{"formula": "LiPH2S2", "sg": "C2/m", "xc": "r²SCAN+D4", "crystallographic density Dx [g/cc]": 1.74, "decomposition energy ΔEd (compound minus competing phases) [meV/atom]": 18}
{"formula": "HgN2Sr2", "sg": "I4/mmm", "xc": "HSE06@PBE", "calculated minimum direct band gap [eV]": 1.866}
{"formula": "SnS (dopant: Na, doping density: 10^19.05/cm³, growth: 350 °C at anion share 1)", "xc": "HSE (33% exact exchange)", "thermal ionisation energy of the acceptor [eV]": 0.00140}
{"formula": "AlGd6Zn", "sg": "P4/mmm", "xc": "PBE", "magnetic moment per atom [μB/atom]": 0.00}
{"formula": "SrPd2Al2", "sg": "I4/mmm", "xc": "the learned potential PET-MAD, at its own relaxed structure and not DFT's", "equilibrium volume predicted by a machine-learned interatomic potential [Å³ per atom]": 20.56, "MLIP formation energy (MLIP-relaxed structures) [eV/atom]": -0.740, "ML-potential decomposition energy (negative if stable, all structures relaxed with the same potential) [meV/atom]": 49}
{"formula": "BCaH5", "sg": "C2/m", "xc": "PBEsol", "crystallographic density Dx [g/cc]": 1.59}
{"formula": "Ca2ClP", "sg": "R-3m", "xc": "HSE06", "calculated Eg [eV]": 2.29}
{"formula": "HfSiS4", "sg": "I41/amd", "xc": "MACE-MPA-0 (machine-learned potential)", "volume [Å³ per atom]": 21.2}
{"formula": "Cl7Nb3Te", "sg": "P3m1", "xc": "r²SCAN with spin-orbit coupling", "coefficient of the k-linear term in the valence-band-edge spin splitting calculated with r2SCAN [eV Å]": 0.07, "ΔE_valley (VBM, r2SCAN) [meV]": 0.000}
{"formula": "AlB2-type MgB2", "sg": "P6/mmm", "case": "at 10 GPa", "xc": "PBEsol", "lowest zone-centre optic mode frequency (negative when imaginary) [1/cm]": 377.2, "phonon resistivity ρph perpendicular to c at T = 300 K [μΩ·cm]": 4.732, "phonon-limited electrical resistivity ρc at 300 K [μΩ·cm]": 4.374, "λep": 0.530, "electron MFP at 300 K [nm]": 23.54, "experimental value": "MgB2 (AlB2 type, P6/mmm) at ambient pressure: resistivity 10 μΩ cm (300 K, clean sample); MgB2 (P6/mmm) at ambient pressure: resistivity 9.6 μΩ cm (polycrystal, 300 K), electron–phonon coupling constant 0.9 (by McMillan's formula, from measured Tc and average phonon energy, mu* = 0.1 assumed)"}
{"formula": "beta-FeHTi", "sg": "Pmma", "xc": "PBEsol+DMFT at 600 K with a fixed double counting", "magnetic-ion contribution to the states at the poorer edge of the DMFT gap (0 if there is no gap or a wide band sets it) [%]": 0.0}
{"formula": "Be2Co3Gd", "sg": "P6/mmm", "xc": "r²SCAN", "formation energy per atom [eV/atom]": -0.15}
{"formula": "Au2BaGe2La", "sg": "P-3m1", "xc": "PBE", "volume [Å³ per atom]": 26.5}
{"formula": "AlCu", "sg": "P4/mmm", "xc": "PBE", "volume [Å³ per atom]": 13.5, "experimental value": "AlCu (C2/m): volume 14.03 Å³/atom (diffraction)"}
{"formula": "In2AlAs3", "sg": "P-3m1", "xc": "LDA", "remark": "without LO-TO splitting", "highest optical phonon frequency at Γ [1/cm]": 228}
{"formula": "Bi2Pb2Se5", "sg": "P-3m1", "xc": "r²SCAN+rVV10", "crystallographic density Dx [g/cc]": 7.82, "decomposition energy ΔEd (compound minus competing phases) [meV/atom]": 3, "cohesive energy [eV/atom]": 3.29}
{"formula": "F6NaV2", "sg": "C2/m", "xc": "r²SCAN+rVV10", "remark": "the magnetic order is undecided", "largest local moment [Bohr magnetons]": 1.88, "μ0M [T]": 0.52, "min(E_non-FM) − EFM [meV per magnetic atom]": 0.0}
{"formula": "holmium oxide", "sg": "C2/m", "xc": "r²SCAN", "ion-clamped dielectric constant": 4.05, "lowest optical phonon frequency at Γ [1/cm]": 70, "ω_max(Γ) with LO–TO splitting [1/cm]": 638, "average frequency of the IR-active modes [1/cm]": 138, "experimental value": "Ho2O3 (phase not stated): electronic permittivity 3.56 (optical-region permittivity, evaporated thin film, amorphous or polycrystalline)"}
{"formula": "Ga", "sg": "Cmce", "case": "-1% uniaxial strain along [100]", "xc": "revPBE+D3(BJ)", "N(E) within ~0.2 eV of EF [states/eV per atom]": 0.186, "mean magnitude of the group velocity on the Fermi surface [10⁵ m/s]": 8.037, "uniaxial stress (+ tensile, − compressive) [GPa]": -0.287}
{"formula": "fluorite-type barium chloride", "xc": "PBE", "static relative permittivity": 8.2, "experimental value": "BaCl2 (Pnma): static permittivity 11.4 (293 K, anhydrous)"}
{"formula": "As4CaMn5", "sg": "P-3m1", "xc": "r²SCAN", "calculated Eg [eV]": 0.11}
{"formula": "corundum-type rhodium(III) oxide", "xc": "PBE", "electron band mass [m_e]": 2.62}
{"formula": "TmIr4B4", "sg": "P42/n", "xc": "PBE", "crystallographic density Dx [g/cc]": 14.14, "decomposition energy ΔEd (compound minus competing phases) [meV/atom]": -23, "D(EF) [per eV per atom]": 0.26}
{"formula": "Cu2CdGeTe4", "sg": "I-42m", "xc": "HSEsol", "formation energy per atom [eV/atom]": -0.27}
{"formula": "MgNi2Tb", "sg": "Fm-3m", "xc": "r²SCAN", "formation energy per atom [eV/atom]": -0.21}
{"formula": "In2NP", "sg": "P-4m2", "xc": "TPSS", "volume [Å³ per atom]": 20.6}
{"formula": "SiC", "sg": "Amm2", "xc": "PBEsol", "volume [Å³ per atom]": 10.9, "experimental value": "SiC (24-layer polytype, R3m): volume 10.37 Å³/atom (diffraction)"}
{"formula": "InAlP2", "sg": "P3m1", "xc": "PBE", "volume [Å³ per atom]": 23.5}
{"formula": "Ti2Ge3O10", "sg": "Cm", "xc": "r²SCAN", "calculated Eg [eV]": 2.19}
{"formula": "AgI2PSr2", "sg": "P63/mmc", "xc": "r²SCAN", "formation energy per atom [eV/atom]": -1.40}
{"formula": "Cl4H2O2", "sg": "P21", "xc": "r²SCAN+D3", "magnetic moment per atom [μB/atom]": 0.00}
{"formula": "AlN: AlN with 1 C, 2 Sc and 1 H added, and 2 Al and 1 N removed, in charge state +1, structure 21eed2", "xc": "PBEsol", "E_rel (start = 0) [eV]": -0.10}